DFT results

CHfNNb (P3m1, No. 156)
functional: SevenNet-l3i5 (machine-learned potential)
energy of formation: -1.11 eV/atom

LaNiZn4 (P-6m2, No. 187)
functional: r²SCAN
density: 7.50 g/cm³
cohesive energy: 2.76 eV/atom
states at Fermi level: 0.54 per eV per atom

F4NaY (P-6, No. 174)
functional: r²SCAN
net moment: 0.00 μB/atom

GaIS (Pca2_1, No. 29)
functional: HSE06+D3
net moment: 0.00 μB/atom

(100) IrO2 surface (P4_2/mnm, No. 136), 11.4 Å thick layer
functional: DFT-LDA
work function: 6.27 eV

Ag2HgO2 (C2/c)
functional: r²SCAN+rVV10
volume: 16.8 Å³/atom
measured: Ag2HgO2 (P43212): volume 16.05 Å³/atom (diffraction)

OsTe2 (Pnnm)
functional: r²SCAN
energy of formation: -0.15 eV/atom

IrTaZn (P6_3/mmc, No. 194)
functional: GGA-PBE
density: 15.87 g/cm³
cohesive energy: 5.87 eV/atom
states at Fermi level: 0.49 per eV per atom

Cd6S2SeTe3 (Cm, No. 8), +2% biaxial strain in (001), no Poisson relaxation
functional: PBE+D3
calculated smallest direct gap: 0.558 eV

B2 AlCo (Pm-3m, No. 221)
functional: r²SCAN
density of states within about 0.2 eV of the Fermi level: 0.357 states/eV per atom
Drude plasma energy (mean over directions): 3.831 eV
resistivity times mean free path, ρλ (mean over directions): 19.29 10⁻¹⁶ Ω m²

Fe2NaO5Pr (P2_12_12_1, No. 19)
functional: r²SCAN
density: 5.15 g/cm³
energy above competing phases: 68 meV/atom

FNbO2 (Pmma, No. 51)
functional: r²SCAN+rVV10
calculated band gap: 2.59 eV
measured: FNbO2 (alloy, Pm-3m): band gap 3.1 eV (diffuse reflectance)

Na4MgBi2 (R3m)
functional: r²SCAN+rVV10
volume: 28.1 Å³/atom

Ag3Rh (P-6m2)
functional: PET-OMat-S (machine-learned potential)
volume: 16.7 Å³/atom

cassiterite (O2Sn), -1% equibiaxial strain in (001)
functional: GGA-PBE
volume: 12.5 Å³/atom
measured: unstrained O2Sn (P42/mnm): volume 11.91 Å³/atom (diffraction)

Cs2F15Hf2Ta (P4/m, No. 83)
functional: r²SCAN
energy of formation: -3.66 eV/atom